Calculated properties

Crystal; Symmetry; Case; Functional; Remark; Result; experimental value
ZnCaGe; P6₃/mmc; -; r2SCAN meta-GGA; -; "calculated density 4.56 g cm⁻³; decomposition energy ΔEd (compound minus competing phases) -71 meV per atom; crystal binding energy relative to isolated atoms 3.10 eV atom⁻¹; Fermi-level density of states 0.10 per eV per atom"; -
PdIrCo₆; Fm3̄m; double counting: fixed, kelvin: 1200; PBEsol+DMFT at 1200 K with a fixed double counting; -; percentage of magnetic-ion-derived states at the poorer edge of the DMFT gap Eg, reported as 0 if Eg is zero or set by a wide band 0.0 %; -
Ni₂Fe₃; -; (110)-oriented slab, approximately 8 Å thick, {321} in cubic notation; GGA-PBEsol; -; work function Φ 4.47 eV; -
AlY₂Si₃; P6/mmm; -; GGA-PBEsol; -; formation energy from the elements -0.62 eV atom⁻¹; -
tetragonal scheelite BiVO4; I41/a; -; r2SCAN+rVV10; -; "calculated density 7.13 g cm⁻³; decomposition energy ΔEd (compound minus competing phases) -76 meV per atom; crystal binding energy relative to isolated atoms 5.32 eV atom⁻¹"; BiVO4 (pucherite, Pbcn): density 6.63 g/cm³ (calculated from unit cell, X-ray)
Os₂RbP₂; I4/mmm; -; r2SCAN meta-GGA; -; "ρph(300 K) along the best-conducting direction (r2SCAN) 13.87 micro-ohm cm; resistivity anisotropy ρ_max/ρ_min (r2SCAN) 6.61; electrical resistivity due to phonon scattering at 77 K, calculated with Ziman's formula and the r2SCAN functional 2.59 micro-ohm cm; phonon-limited (1/ρ)(dρ/dT) at T = 300 K from r2SCAN 0.391 % per K; Drude relaxation time at 300 K 18.2 fs; plasma energy ħω_p (r2SCAN) 3.73 eV"; -
Be₃BaO₄; P6₃22; -; r2SCAN meta-GGA; -; "calculated density 4.39 g cm⁻³; crystal binding energy relative to isolated atoms 6.04 eV atom⁻¹"; -
Cd₂SSe; P4̄m2; -1% [001] uniaxial strain; GGA-PBEsol; without LO-TO splitting; top zone-centre optical mode 253 cm-1; -
Ge₃Si; P4̄m2; +3% [001] uniaxial strain; SevenNet-l3i5 (machine-learned potential); -; "ΔE vs. the undeformed cell 4.793 meV per atom; stress along the uniaxial loading direction (positive for tension) 2.280 GPa"; -
HgMgSeTe; R3m; -3% [11̄00] uniaxial strain; r2SCAN meta-GGA; without LO-TO splitting; top zone-centre optical mode 253 cm-1; -
CoBaN; Cmcm; double counting: following, kelvin: 600; PBEsol+DMFT at 600 K, paramagnetic; -; "DMFT spectral gap in the paramagnetic state 0.0 eV; DMFT mass enhancement 4.0; DMFT Sommerfeld coefficient Cel/T per formula unit 44.7 mJ/(mol K²); largest dynamically screened local magnetic moment along a single axis in the paramagnetic phase (DMFT) 1.2 Bohr magnetons; maximum root-mean-square z component of the instantaneous local moment in DMFT 1.77 Bohr magnetons"; -
BaGe5; Imma; -; r2SCAN meta-GGA; -; formation energy from the elements -0.19 eV atom⁻¹; -
olivine-type SnMg₂S₄; -; -; r2SCAN meta-GGA; -; formation energy from the elements -1.16 eV atom⁻¹; -
Cs2SrSn4Se10; P1; -; r2SCAN+rVV10; -; "calculated density 4.58 g cm⁻³; decomposition energy ΔEd (compound minus competing phases) 79 meV per atom; crystal binding energy relative to isolated atoms 3.45 eV atom⁻¹"; -
CaCoF4; P2/c; -; r2SCAN+U; -; formation energy from the elements -3.30 eV atom⁻¹; -
AgSc₃N; Pm3̄m; -; GGA-PBEsol; -; lowest zone-centre optic mode frequency (negative when imaginary) 118.6 cm-1; -
LaRhSbO; P4/nmm; -; anisotropic Eliashberg theory in PBEsol; -; anisotropic Eliashberg Tc 0.2 K; -
gamma′-gallium selenide; -; -; DD-RSH-CAM with spin-orbit coupling; -; calculated smallest vertical gap relative to the band gap Eg, both from DD-RSH-CAM 0.00 eV; -
GdAgS₂; I4₁md; -; r2SCAN+rVV10; -; "highest magnetic moment on any atom 6.95 Bohr magnetons; magnetic polarization J 0.00 T; energy of the lowest non-ferromagnetic order relative to the ferromagnetic state -5 meV per magnetic atom"; -
hexagonal niobium disilicide; -; -; PET-OMAD-S (machine-learned potential); -; V/N 14.4 Å^3/atom; volume 14.60 Å³/atom (diffraction)
AlInSb₂; P3m1; -; HSE06 hybrid DFT; -; calculated band-gap energy 1.12 eV; -
strontium yttrium niobate (Sr₂YNbO₆); I4mm; -; r2SCAN meta-GGA; -; "calculated density 5.14 g cm⁻³; decomposition energy ΔEd (compound minus competing phases) 64 meV per atom; crystal binding energy relative to isolated atoms 6.44 eV atom⁻¹"; -
VO2; P21/c; -; constrained RPA (on PBEsol's bands without spin); -; "on-site Coulomb repulsion U in the frontier d bands from constrained RPA 3.0 eV; Hund's exchange JH of the frontier d bands from constrained RPA 0.39 eV; correlation strength U/W of the frontier d bands from constrained RPA 1.20; ratio (cost of electron transfer between two ions)/(orbital broadening by hopping) 1.62"; -
cubic boron arsenide; -; -; PET-OMAD-S (machine-learned potential); -; "polycrystalline Poisson's ratio ν (Hill average) 0.182; longitudinal acoustic velocity (polycrystalline average) 7.289 km s⁻¹; isotropic aggregate VS 4.543 km s⁻¹; elastic Debye temperature θD 623.8 K"; Poisson's ratio 0.22 (cubic), Debye temperature 800 K (zincblende)